{"formula": "EuOsRhB2", "sg": "F222", "xc": "DFT (r2SCAN)", "convex hull distance ΔE_hull [meV atom⁻¹]": 0.0, "cohesive energy of the solid [eV per atom]": 6.20, "density of states at the Fermi level [per eV per atom]": 0.74, "bare Sommerfeld coefficient [mJ/(mol K²)]": 8.70, "calculated density [g/cc]": 10.35, "SOC-corrected formation energy [eV per atom]": -0.572}
{"formula": "ZrNbCSn", "sg": "P-3m1", "xc": "PBEsol+DMFT", "Sommerfeld coefficient γ [mJ/(mol K²)]": 3.352}
{"formula": "tantalum diantimonide (TaSb2)", "sg": "C2/m", "experiment": "Sommerfeld coefficient = 1.2 mJ/(mol K²) (below 10 K, from the heat capacity, on a single crystal)", "xc": "DFT (r2SCAN)", "convex hull distance ΔE_hull [meV atom⁻¹]": 0.0, "cohesive energy of the solid [eV per atom]": 4.53, "density of states at the Fermi level [per eV per atom]": 0.11, "bare Sommerfeld coefficient [mJ/(mol K²)]": 0.81, "calculated density [g/cc]": 10.33, "SOC-corrected formation energy [eV per atom]": -0.180}
{"formula": "Sr2PtGa7", "sg": "P-4m2", "xc": "DFT (r2SCAN)", "convex hull distance ΔE_hull [meV atom⁻¹]": 47, "cohesive energy of the solid [eV per atom]": 3.49, "density of states at the Fermi level [per eV per atom]": 0.33, "bare Sommerfeld coefficient [mJ/(mol K²)]": 7.9, "calculated density [g/cc]": 6.97, "SOC-corrected formation energy [eV per atom]": -0.566}